First-principles data

We ran r2SCAN meta-GGA on TlC₃H₂S (P1̄) and found that its cell volume per atom is 14.8 Å³/atom. Measurements on it find a volume of 14.46 Å³/atom (298 K, diffraction).

We ran r2SCAN+rVV10 on C₁₈H₁₆FNO (P2₁) and found that its ⟨q_Bader⟩(C) is 0.06 e, its ⟨q_Bader⟩(H) is 0.06 e, its ⟨q_Bader⟩(O) is -0.74 e, its ⟨q_Bader⟩(N) is -0.57 e and its ⟨q_Bader⟩(F) is -0.70 e.

When Ca2CdSnCl8 (P2/m) is calculated with r2SCAN+rVV10 shifted to the HSE06 gap, the optical absorption edge at 1 μm⁻¹ (direct transitions only) is 4.48 eV, the calculated absorption edge offset above E_g is 0.25 eV, the optical absorption edge at 10 μm⁻¹ (direct transitions only) is 4.62 eV, the 589 nm absorption coefficient due to k-conserving transitions is 0.00 per μm and the ideal PCE at 0.5 μm absorber thickness (direct transitions only) is 0.0 %.

When NbTa₅ (Cmmm) is calculated with HSE06 hybrid DFT, the lowest zone-centre optic mode frequency (negative when imaginary) is 73.59 cm^-1.